{"formula": "monoclinic HgZn2Te3", "sg": "Cc, monoclinic", "case": "calculated at 300 K", "xc": "r2SCAN+rVV10", "lattice thermal conductivity (a) [W/(m K)]": 1.8, "lattice thermal conductivity (b) [W/(m K)]": 1.5, "lattice thermal conductivity (c) [W/(m K)]": 1.8}
{"formula": "monoclinic MnPS3", "sg": "C2/m, monoclinic", "case": "calculated at 300 K", "xc": "r2SCAN+rVV10", "lattice thermal conductivity [W/(m K)]": 5.0, "isotopically pure lattice thermal conductivity [W/(m K)]": 5.0, "lattice thermal conductivity in 100 nm grains [W/(m K)]": 3.0, "lattice thermal diffusivity [mm²/s]": 2.9, "isochoric heat capacity [MJ/(m³ K)]": 1.74, "heat capacity weighted anharmonic linewidth percent of frequency": 1.9, "lab value": "thermal conductivity 1.1 W/(m K) (single crystal, along c, 300 K, time-resolved magneto-optical Kerr effect)"}
{"formula": "orthorhombic PrInO3", "sg": "Pnma, orthorhombic", "case": "calculated at 600 K", "xc": "DFT-r2SCAN", "lattice thermal conductivity [W/(m K)]": 2.1, "isotopically pure lattice thermal conductivity [W/(m K)]": 2.1, "lattice thermal conductivity in 100 nm grains [W/(m K)]": 1.8, "lattice thermal diffusivity [mm²/s]": 0.75, "isochoric heat capacity [MJ/(m³ K)]": 2.83, "heat capacity weighted anharmonic linewidth percent of frequency": 7.9}
{"formula": "rhombohedral AlSiTe", "sg": "R-3m, rhombohedral", "case": "calculated at 600 K", "xc": "r2SCAN+rVV10", "lattice thermal conductivity [W/(m K)]": 10, "isotopically pure lattice thermal conductivity [W/(m K)]": 10, "lattice thermal conductivity in 100 nm grains [W/(m K)]": 6.1, "lattice thermal diffusivity [mm²/s]": 6.7, "isochoric heat capacity [MJ/(m³ K)]": 1.48, "heat capacity weighted anharmonic linewidth percent of frequency": 1.2}